La2SiBr2 [P-3m1] by r2SCAN+rVV10 -> effective mass of holes in the a–b plane 1.2 mₑ, c-axis hole effective mass 33 mₑ
cesium iron indium hydride (CsFeInH6) [P312] by r²SCAN -> effective mass of holes in the a–b plane 7.5 mₑ
CPONCl2 [P21/c] by r2SCAN+rVV10 -> hole eff. mass (10° from c) 1.7 mₑ, hole mass along the b-axis 2.1 mₑ, hole effective mass at 10° from the a* axis 8.5 mₑ
C6H5F [P43212] by r2SCAN+rVV10 -> effective mass of holes in the a–b plane 5.2 mₑ, c-axis hole effective mass 4.4 mₑ
C20H18F8I2N4O2 [P-1] by r2SCAN+rVV10 -> hole effective mass along a direction 20° from [110] 6.3 mₑ, hole effective mass along a direction 21° from [1−10] 9.3 mₑ
barium mercury fluoride (BaHgF6) [R-3m] by r²SCAN -> effective mass of holes in the a–b plane 6.8 mₑ, c-axis hole effective mass 2.9 mₑ
SrSO3 [Pnma] by r²SCAN -> c-axis hole effective mass 2.2 mₑ, hole mass along the b-axis 4.1 mₑ, m_h* along a 8.9 mₑ
C24H12F8I2N6O2 [P-1] by r2SCAN+rVV10 -> hole effective mass along a direction 25° from [10−1] 11 mₑ, hole effective mass along a direction 24° from [101] 26 mₑ, m_h* (11° from b) 47 mₑ
In2WO6 [P212121] by r²SCAN -> m_h* along a 4.6 mₑ, hole mass along the b-axis 7.9 mₑ, c-axis hole effective mass 21 mₑ
cesium iron zirconium selenide (CsFeZrSe3) [P21/m] by r2SCAN+rVV10 -> hole mass along the b-axis 4.7 mₑ, hole eff. mass (3° from a) 8.4 mₑ
bismuth telluride (Bi2Te3) [Pnma] by r2SCAN+rVV10 -> c-axis hole effective mass 0.46 mₑ, m_h* along a 0.96 mₑ, hole mass along the b-axis 1.5 mₑ [experiment: Bi2Te3 (R-3m): hole mass = 0.2 m_e (300 K); Bi2Te3 (rhombohedral, quintuple-layer structure, R-3m): hole mass = 0.08 m_e (in the basal plane, cyclotron resonance)]
BiCrO4Cl [C2/m] by r²SCAN -> hole effective mass along a direction 3° from [101] 1.3 mₑ, hole eff. mass (20° from c) 5.7 mₑ, hole mass along the b-axis 6.7 mₑ
LuSb2O4Cl [P4/mmm] by r²SCAN -> effective mass of holes in the a–b plane 0.70 mₑ, c-axis hole effective mass 1.5 mₑ
francium beryllium hydride (Fr3BeH5) [I4/mcm] by r²SCAN -> effective mass of holes in the a–b plane 0.77 mₑ, c-axis hole effective mass 0.50 mₑ
TlPbAlF6 [Imma] by r²SCAN -> hole mass along the b-axis 1.4 mₑ, m_h* along a 11 mₑ, c-axis hole effective mass 12 mₑ
Cs6AgBr5 [C2/m] by r2SCAN+rVV10 -> hole effective mass along a direction 12° from [10−1] 7.0 mₑ, hole mass along the b-axis 12 mₑ, hole effective mass along a direction 12° from [101] 14 mₑ
thallium indium bromide (Tl3In2Br5) [C2/m] by r2SCAN+rVV10 -> hole mass along the b-axis 0.41 mₑ, valence-band hole effective mass at an angle of 13° to the reciprocal axis c* 0.44 mₑ, hole eff. mass (13° from a) 0.50 mₑ
C2H6BF4N5 [P-1] by r2SCAN+rVV10 -> hole eff. mass (14° from a) 9.6 mₑ, hole effective mass along a direction 11° from [10−1] 25 mₑ
potassium dysprosium yttrium selenide (K3DyY2Se6) [C2/m] by r2SCAN+rVV10 -> m_h* along a 0.51 mₑ, hole mass along the b-axis 0.51 mₑ, hole effective mass perpendicular to the ab plane 3.0 mₑ
barium silver gold sulfide (BaAgAuS2) [Cmme] by r²SCAN -> m_h* along a 0.23 mₑ, hole mass along the b-axis 0.46 mₑ, c-axis hole effective mass 1.4 mₑ
NaCa3RuO6 [R-3c] by r²SCAN -> effective mass of holes in the a–b plane 3.5 mₑ, c-axis hole effective mass 9.4 mₑ
PbU3O8 [P-1] by r2SCAN+U -> hole eff. mass (11° from c) 3.4 mₑ, hole eff. mass (8° from a) 5.0 mₑ, hole effective mass m_h* at 8° from the b* axis 29 mₑ
barium zirconium oxide (Ba4Zr3O10) [I4/mmm] by r²SCAN -> effective mass of holes in the a–b plane 3.5 mₑ, c-axis hole effective mass 5.9 mₑ
sodium indium telluride (NaInTe2) [I4/mcm] by r2SCAN+rVV10 -> effective mass of holes in the a–b plane 0.47 mₑ, c-axis hole effective mass 1.7 mₑ
LiAgMnCl4 [Imma] by r2SCAN+U -> m_h* along a 2.3 mₑ, hole mass along the b-axis 4.7 mₑ, c-axis hole effective mass 5.3 mₑ
Sr2NAt [R-3m] by r2SCAN+rVV10 -> effective mass of holes in the a–b plane 6.7 mₑ
lithium silver uranium telluride (Li3AgU2Te6) [C2/m] by r2SCAN+rVV10 -> hole mass along the b-axis 3.3 mₑ, hole effective mass at 5° from the a* axis 3.4 mₑ, hole eff. mass (5° from c) 12 mₑ
rubidium potassium protactinium fluoride (Rb2KPaF8) [I-4m2] by r²SCAN -> effective mass of holes in the a–b plane 29 mₑ
sodium gallium chloride (NaGaCl3) [P21/c] by r2SCAN+rVV10 -> hole effective mass at 25° from the a* axis 1.9 mₑ, hole mass along the b-axis 3.3 mₑ, hole effective mass along a direction 2° from [10−1] 6.1 mₑ
sodium scandium molybdenum oxide (Na3Sc2MoO6) [C2/m] by r2SCAN+U -> m_h* along a 3.5 mₑ, hole mass along the b-axis 3.5 mₑ
sodium samarium terbium selenide (Na2SmTbSe4) [P2/m] by r2SCAN+rVV10 -> hole mass along the b-axis 0.69 mₑ, m_h* along a 0.69 mₑ, hole effective mass perpendicular to the ab plane 1.7 mₑ
C2H8Hg3NSb3Se8 [Aem2] by r2SCAN+rVV10 -> c-axis hole effective mass 3.3 mₑ, hole mass along the b-axis 3.7 mₑ, m_h* along a 4.5 mₑ